First-principles data

- Na3LiP2O7 [C2221], at 300 K: r2SCAN median group speed of heat-conducting phonon modes 2.3 km s⁻¹
- Cs2GeB4S9 [No. 5]: HSE06 calculated Eg^dir 3.33 eV, calculated E_gap with SO coupling 3.17 eV
- BaSrHgSn intermetallic [No. 216]: r2SCAN shifted to the HSE06 gap+SOC long-wavelength limit of the optical refractive index n∞ 6.71, high-frequency dielectric constant 45.0, refractive index at 589 nm 2.66, photon energy at which the direct absorption coefficient reaches 1 μm⁻¹ 0.33 eV, calculated E_onset − Eg 0.10 eV, photon energy at which the direct absorption coefficient reaches 10 μm⁻¹ 0.64 eV
- Al0.5Ga0.5O1.09N0.27 deposited on 4H-SiC: r2SCAN with hybrid band edges (remark: a learned potential made the glass) hole barrier height 2.133 eV
- cubic SrRbCl3: r2SCAN+rVV10 B/G 2.19, longitudinal elastic wave velocity (vl) 3.85 km s⁻¹, shear-wave speed cs 2.05 km s⁻¹, mean sound velocity vm 2.29 km s⁻¹, Debye temperature 208 K, κph,min 0.41 W/m-K
- La3Y2Bi3 intermetallic [No. 193]: r2SCAN+rVV10 La 5d orbital occupancy per atom 2.2, occupied La 5d band center relative to the Fermi level -1.64 eV, La 4f orbital occupancy per atom 0.1, occupied La 4f band center relative to the Fermi level -1.61 eV, Y 4d orbital occupancy per atom 2.1, occupied Y 4d band center relative to the Fermi level -1.76 eV
- lead molybdenum fluoride (PbMoF6) [No. 166]: LDA DOS near EF (about ±0.2 eV) 0.860 states/eV per atom, spin polarization near EF 100 %, largest single-site spin moment (m_max) 1.582 Bohr magnetons
- MgKP3O9 [No. 188], N-on-O substitution (N_O), Wyckoff position 6k (0.43, 0.28, 0.25), at the defect's most favourable chemical potential limit: r2SCAN with HSE06 band edges (remark: further charges may be stable) formation energy E_f of the defect with charge 0 for a Fermi level at the top of the valence band 1.90 eV, formation energy E_f of the defect with charge -1 for a Fermi level at the top of the valence band 4.41 eV
- Ba4RhAsBr2 [P2/m]: WC (remark: doubtful) reciprocal of the direction-averaged inverse hole effective mass 0.955 mₑ
- magnesium rhodium antimonide (Mg4Rh7Sb6) [No. 229]: r2SCAN DOS at EF 0.26 per eV per atom
- LaGeI [P-3m1]: r2SCAN+rVV10 La 5d partial density of states at the Fermi level per eV per La atom 0.57, La 4f partial density of states at the Fermi level per eV per La atom 0.13, Ge 4s partial density of states at the Fermi level per eV per Ge atom 0.034, Ge 4p partial density of states at the Fermi level per eV per Ge atom 0.27, I 5p partial density of states at the Fermi level per eV per I atom 0.047
- ordered BaTe0.2S0.8 [No. 87]: r2SCAN+rVV10 mass per unit volume 4.50 g/cc, formation energy ΔEcp relative to the most competing phases 38 meV per atom, atomization energy per atom 4.92 eV/atom
- Ti6Mn5Ga intermetallic [No. 71]: r2SCAN magnetisation μ0M 0.34 T, spin polarization at the Fermi level -46 %
- La6Sb2AsSe3 [No. 12]: r2SCAN+rVV10 plasma frequency 3.32 eV, rms electron group velocity at EF 5.67 ×10⁵ m/s, ρλ 26.5 ×10⁻¹⁶ Ω m², plasma frequency along the direction where it is lowest 3.10 eV, maximum Drude plasma frequency 3.66 eV, product of bulk resistivity and mean free path (ρ0λ) along the optimal axis 22.8 ×10⁻¹⁶ Ω m²
- Ru2Nb2CN [No. 6], constrained to the Mo2Ru2CN lattice: PBEsol DOS near EF (about ±0.2 eV) 0.662 states/eV per atom, intraband plasma frequency ωp (isotropic average) 3.867 eV, orientationally averaged ρλ figure of merit 11.07 10⁻¹⁶ Ω m²
- Ti2Nd2O5S2 [No. 139], missing Ti atom (v_Ti), under the most favorable growth conditions for the defect: r2SCAN with HSE06 band edges formation energy with the Fermi level at midgap 3.57 eV
- ytterbium dioxide [No. 12]: r2SCAN formation energy -2.87 eV/atom
- BaMg2ZnGe [I4mm]: r2SCAN average net Bader charge per Ba atom 1.19 e, average net Bader charge per Mg atom 1.33 e, average net Bader charge per Zn atom -1.60 e, average net Bader charge per Ge atom -2.26 e
- CrAg8Sb7S8 [No. 1]: r2SCAN+rVV10 (remark: the magnetic order is undecided) magnetic moment per atom 0.12 μ_B/atom
- ordered Mg1.5Hg0.5OF2 [No. 12]: HSE06 calculated Eg^dir 5.79 eV, mass per unit volume 4.32 g/cc, formation energy ΔEcp relative to the most competing phases -2 meV per atom
- calcium cadmium copper oxide (CaCdCu4O6) [No. 25], biaxial ε∥ = -0.5%, (001) plane: r2SCAN lattice parameter a 4.012 angstrom, lattice parameter b 10.06 angstrom, c-axis lattice parameter 3.565 angstrom, mass per unit volume 5.804 g/cc, average distance from each atom to its closest neighbor 1.940 angstrom, shortest O nearest-neighbour distance 1.867 angstrom
- aluminum titanium oxide (AlTi2O5) [No. 63], (001) slab, Ti termination above O: r2SCAN m_loc of the uppermost Ti sites 0.31 Bohr magnetons
- chalcopyrite zinc tin nitride, Sn/Zn site exchange, charge: 0: r2SCAN defect formation energy E_form of a closely spaced antisite pair 1.20 eV
- calcium silver bismuth antimonide (CaAg2BiSb) [No. 129]: r2SCAN+rVV10 imaginary part of the interband dielectric function at 0.5 eV 7.0, imaginary part of the interband dielectric function at 0.75 eV 23, imaginary part of the interband dielectric function at 1 eV 14, imaginary part of the interband dielectric function at 1.25 eV 7.8, imaginary part of the interband dielectric function at 1.5 eV 7.3, imaginary part of the interband dielectric function at 2 eV 17
- half-Heusler NiTbSb: r2SCAN+SOC (remark: The undoped crystal's own electrons and holes change the coefficient by 10 μV/K or more up to 10¹⁹ per cm³ at 600 K and up to 10²⁰ at 900 K, and the second set's often at heavier doping and lower temperature too. Those values hang on the gap, and on giving electrons and holes the same relaxation time. In the DFT code and without spin-orbit coupling, HSE06 gives these bands a gap of 0.47 eV) 300 K conductivity-to-relaxation-time ratio (undoped) 0.0015 ×10¹⁸ per Ω m s, 600 K conductivity-to-relaxation-time ratio (undoped) 0.24 ×10¹⁸ per Ω m s, 900 K conductivity-to-relaxation-time ratio (undoped) 1.6 ×10¹⁸ per Ω m s
- PtAgTeO6 [No. 15], T = 300 K: r2SCAN a-axis κph within one 100 nm crystallite 8.4 W/m-K, lattice thermal conductivity κL of an individual 100 nm crystallite along the b axis 7.4 W/m-K, lattice thermal conductivity κL of an individual 100 nm crystallite along the c axis 2.4 W/m-K
- BiY6Sb3Te2 [No. 12]: r2SCAN+rVV10 elastic stiffness C11 151 GPa, elastic stiffness C12 20.0 GPa, elastic stiffness C13 24.5 GPa, elastic stiffness C22 117 GPa, elastic stiffness C23 60.8 GPa, elastic stiffness C33 111 GPa
- lithium gadolinium manganese oxide (LiGdMnO3) [No. 63]: r2SCAN+U c-axis electron effective mass 0.25 mₑ, conduction-band effective mass along a 0.28 mₑ
- hexagonal manganese arsenide: r2SCANh mean atomic volume 18.4 Å³ per atom [measured: MnAs (Pnma): volume 16.73 Å³/atom (diffraction)]
- indium gallium arsenide (In2GaAs3) [No. 119], (001) slab, a half layer of Ga termination above As, from the bulk band edges: HSE06 CBM depth below vacuum 4.48 eV
- titanium vanadium gold carbide (Ti2VAuC) [No. 123]: r2SCAN imaginary part of the interband dielectric function at 0.5 eV 21, imaginary part of the interband dielectric function at 0.75 eV 27, imaginary part of the interband dielectric function at 1 eV 23, imaginary part of the interband dielectric function at 1.25 eV 24, imaginary part of the interband dielectric function at 1.5 eV 25, imaginary part of the interband dielectric function at 2 eV 23
- lithium bismuth sulfide (LiBiS2) [No. 141]: r2SCAN+rVV10 mass per unit volume 5.46 g/cc, formation energy ΔEcp relative to the most competing phases 13 meV per atom, atomization energy per atom 3.42 eV/atom